DFT results

1. NaCl, +1.6% uniaxial strain along [110]: DFT-LDA calculated direct band gap 4.708 eV [experiment: unstrained NaCl (rocksalt, Fm-3m): band gap 8.4 eV (80 K, direct, Γ15(3/2)-Γ1 interband threshold, optical absorption)]
2. ZnTe [F-43m], at 1.5 GPa: GW (G₀W₀@PBEsol) calculated direct band gap 2.389 eV [experiment: ZnTe (F-43m) at ambient pressure: band gap 2.26 eV]
3. rutile GeO2: optB86b-vdW calculated direct band gap 1.460 eV [experiment: band gap 4.68 eV (rutile)]
4. GaP: PBEsol0 calculated direct band gap 3.483 eV [experiment: smallest direct gap 2.78 eV (zincblende, 300 K, at zone centre)]
5. fluorite CdF2, at 3 GPa: GW (G₀W₀@PBE) calculated direct band gap 6.276 eV [experiment: CdF2 (Fm-3m) at ambient pressure: smallest direct gap 8.7 eV]
6. ordered HfSe1.5S0.5 [No. 8]: DFT (PBEsol) calculated direct band gap 0.293 eV [experiment: HfSe1.5S0.5 (alloy, P-3m1): band gap 1.35 eV (300 K, optical absorption edge)]
7. ScAlN2 [P4/nmm], +1.6% biaxial strain in the (001) plane: HSE03 calculated direct band gap 1.061 eV
8. wurtzite MgTe [P63mc]: GW (G₀W₀@PBE) calculated direct band gap 3.713 eV [experiment: band gap 3.49 eV (β, wurtzite, direct)]